Computed values

Q: What does RPBE against the same mixture relaxed again give for Pd<sub>7</sub>Se<sub>2</sub> (P2<sub>1</sub>/c) (compare: mixture)?
A: The RPBE energy relative to the mixture of competing phases is 15 meV per atom.

Task: estimate the r²SCAN with spin–orbit coupling result for TiFe2Pd9 (P4/mmm).
Answer: orbital moment of Ti for c-axis magnetisation 0.002 μ_B and μ<sub>orb</sub> of Ti (spins ∥ a) 0.005 μ_B

Task: estimate the DFT-r2SCAN result for MnP-type RhSb.
Answer: ΔH<sub>f</sub> -0.52 eV atom⁻¹

Task: estimate the DFT-r2SCAN result for PtCu<sub>6</sub> (P-1).
Answer: mean atomic volume 12.1 Å³/atom

Q: What does BEEF-vdW give for ordered Rb<sub>0.5</sub>Na<sub>0.5</sub>Br (P4/nmm)?
A: The CBM effective mass is 0.40 m_e.

Q: What does DFT-r2SCAN give for PdGe<sub>2</sub> (Fm-3m)?
A: The color coordinate L* is 83, the a* is -5, the CIELAB b* (+ yellow, − blue) is 1 and the CIELAB chroma is 5.

Task: estimate the DFT-r2SCAN result for Ce<sub>3</sub>CdAlS<sub>7</sub> (P6<sub>3</sub>) (at 300 K).
Answer: wavenumber below which modes carry 50% of the heat in a polycrystal with 100 nm grains 36 cm^-1 and wavenumber below which modes carry 90% of the heat in a polycrystal with 100 nm grains 105 cm^-1

Q: What does r²SCAN with spin–orbit coupling give for TlSb(CO<sub>3</sub>)<sub>2</sub> (C2/c)?
A: The spin splitting ΔE<sub>VB</sub> is 0.00 meV, the coefficient α of the SOC-induced valence-band spin splitting is 0.00 eV Å, the SOC-induced conduction-band spin splitting is 0.00 meV and the spin-splitting parameter α of the conduction band is 0.00 eV Å.

Q: What does r²SCAN+rVV10 give for Ti<sub>3</sub>SiC<sub>2</sub>(0001) on TiSe<sub>2</sub>(0001)?
A: The W<sub>sep</sub> is 2.75 J m⁻², the shortest interatomic distance across the interface is 2.45 angstrom and the work function of Ti<sub>3</sub>SiC<sub>2</sub> minus that of TiSe<sub>2</sub> is -0.689 eV.

Task: estimate the DFT-r2SCAN result for La<sub>3</sub>RuPd<sub>2</sub> (Cmmm).
Answer: DOS at E<sub>F</sub> 0.58 per eV per atom

Q: What does r²SCAN+rVV10 with HSE06 band edges give for Ca<sub>3</sub>AsN(110)/ZrSiO<sub>4</sub>(100)?
A: The VBO (Ca<sub>3</sub>AsN relative to ZrSiO<sub>4</sub>) is 5.23 eV and the CBO (Ca<sub>3</sub>AsN relative to ZrSiO<sub>4</sub>) is 0.369 eV.

Q: What does DFT-r2SCAN give for SrNb<sub>4</sub>O<sub>6</sub> (P4/mmm) (at 600 K)?
A: The median group speed of heat-carrying modes in the direction of poorest heat conduction is 1.8 km s⁻¹ and the median lifetime of heat-carrying phonons along the direction of lowest thermal conductivity is 2.0 ps.

Q: What does DFT-HSE06 give for the neutral V<sub>O</sub> defect in zircon-type HfSiO<sub>4</sub> (q=0) (remark: this method missed its lab check)?
A: The formation energy with respect to 1/2 O<sub>2</sub> in the gas phase is 5.96 eV.

Task: estimate the DFT-r2SCAN result for MgZr2N3 (Pnma).
Answer: DOS at E<sub>F</sub> 0.16 per eV per atom

Task: estimate the DFT-HSE06 result for Zr<sub>2</sub>TiC<sub>3</sub> (I4/mmm).
Answer: density of states N(E) averaged over approximately E<sub>F</sub> ± 0.4 eV 0.102 states/eV per atom

Task: estimate the r²SCAN+rVV10 result for SrPbHf2O6 (Imm2).
Answer: mean atomic volume 13.7 Å³/atom

Task: estimate the DFT-r2SCAN result for ZnGa<sub>5</sub>TiN<sub>7</sub> (P1).
Answer: modulus of elasticity in shear 93 GPa and Young's modulus of elasticity 240 GPa

Task: estimate the r²SCAN shifted to the HSE06 gap result for CaIn<sub>2</sub>HfO<sub>6</sub> (R3).
Answer: direct optical absorption onset E<sub>onset</sub> at 1 μm⁻¹ 4.31 eV, calculated offset of the absorption onset above the band gap 0.13 eV, direct optical absorption onset E<sub>onset</sub> at 10 μm⁻¹ 5.02 eV, direct-transition absorption coefficient α(589 nm) 0.00 per μm and limiting efficiency of a 0.5-micrometre-thick solar cell based on the direct absorption spectrum 0.0 %

Task: estimate the isotropic Eliashberg theory in r²SCAN result for Ti<sub>3</sub>AlN (Cmcm).
Answer: isotropic Migdal–Eliashberg critical temperature 0.0 K

Task: estimate the DFT-r2SCAN result for Ca<sub>2</sub>Sn<sub>3</sub>O<sub>8</sub> (C2/m).
Answer: m<sub>h</sub>* along b 3.4 m_e, m<sub>h</sub>* (23° from a) 8.4 m_e and hole effective mass at 23 degrees from the direction perpendicular to the ab plane 22 m_e

Task: estimate the DFT (LDA) result for ordered Cd<sub>0.25</sub>Zn<sub>0.75</sub>S (P-4m2).
Answer: calculated electronic band gap 1.47 eV
Experimentally, Cd0.25Zn0.75S (alloy, P63mc) has a band gap of 3.2 eV (film, optical absorption).

Task: estimate the DFT-HSE06 result for RbNaMg<sub>2</sub>As<sub>2</sub> (P4mm).
Answer: calculated electronic band gap 1.50 eV

Task: estimate the r²SCAN with spin–orbit coupling result for ScHfCo<sub>2</sub> (P4/mmm).
Answer: orbital moment of Hf for c-axis magnetisation -0.013 μ_B, orbital moment of Co for c-axis magnetisation 0.049 μ_B and μ<sub>orb</sub> of Co (spins ∥ a) 0.048 μ_B

Task: estimate the DFT-r2SCAN result for BaBi(SeO<sub>3</sub>)<sub>2</sub>Cl (Cmc2<sub>1</sub>).
Answer: ν of the strongest IR band 613 cm^-1, intensity of the strongest infrared line 1237 km/mol, sum of infrared (IR) band intensities 6906 km/mol and maximum polar-mode LO frequency ω<sub>LO</sub> 826 cm^-1

Task: estimate the DFT-HSE06 result for ordered Si<sub>0.5</sub>Ge<sub>0.3</sub>Sn<sub>0.2</sub> (R3m) (at 1 GPa) (remark: doubtful).
Answer: calculated smallest direct gap 0.261 eV

Task: estimate the PET-MAD-S 1.6 (machine-learned potential) result for GaAl<sub>2</sub>P<sub>3</sub> (Imm2).
Answer: ΔH<sub>f</sub> -0.66 eV atom⁻¹

Task: estimate the r²SCAN with spin–orbit coupling result for PtSnTe (Pca2<sub>1</sub>) (remark: The undoped crystal's own electrons and holes change the coefficient by 10 μV/K or more up to 10¹⁹ per cm³ at 300 K, up to 10²⁰ at 600 K and up to 10²⁰ at 900 K, and the second set's often at heavier doping and lower temperature too. Those values hang on the gap, and on giving electrons and holes the same relaxation time. r2SCAN usually makes a gap too narrow. HSE06 gives these bands a gap of 0.17 eV).
Answer: 300 K intrinsic carrier concentration 4.7e+18 cm⁻³, 600 K intrinsic carrier concentration 2.7e+19 cm⁻³ and 900 K intrinsic carrier concentration 7.1e+19 cm⁻³

Q: What does DFT-r2SCAN give for AlIn3AsBi3 (Pmm2)?
A: The ρ is 6.554 g/cc, the average nearest-neighbor distance is 2.727 angstrom, the unit-cell edge length a is 4.552 angstrom, the b-axis lattice constant is 9.229 angstrom, the c lattice constant is 6.473 angstrom and the mean nearest-neighbour (NN) distance of aluminum for a coordination number of 4 is 2.672 angstrom.

Q: What does r²SCAN+rVV10 shifted to the HSE06 gap give for K3AgU3S8 (R-3m)?
A: The static refractive index n(0) is 2.39, the ε<sub>∞</sub> is 5.69, the refractive index at 589 nm is 3.04, the double refraction at long wavelengths is 0.466, the 589 nm birefringence is 1.255 and the direct optical absorption onset E<sub>onset</sub> at 1 μm⁻¹ is 2.18 eV.

Q: What does DFT-r2SCAN give for SrSO4 (I41/a)?
A: The bulk-to-shear modulus ratio is 2.66, the longitudinal speed of sound is 5.55 km s⁻¹, the shear-wave speed c<sub>s</sub> is 2.78 km s⁻¹, the v<sub>m</sub> is 3.12 km s⁻¹, the T<sub>Debye</sub> is 397 K and the theoretical minimum κ<sub>L</sub> is 1.1 W/mK.
Experiment gives SrSO4 (celestite, Pnma) a longitudinal speed of sound of 5.02 km/s (isotropic polycrystal average) and a transverse speed of sound of 2.33 km/s (isotropic polycrystalline average).

Q: What does r²SCAN+U give for WO(PO<sub>4</sub>) (C2/c)?
A: The E above hull is 15 meV per atom and the ρ is 5.68 g/cc.

Task: estimate the DFT-r2SCAN result for RbErO<sub>2</sub> (R-3m).
Answer: B<sub>0</sub> 93 GPa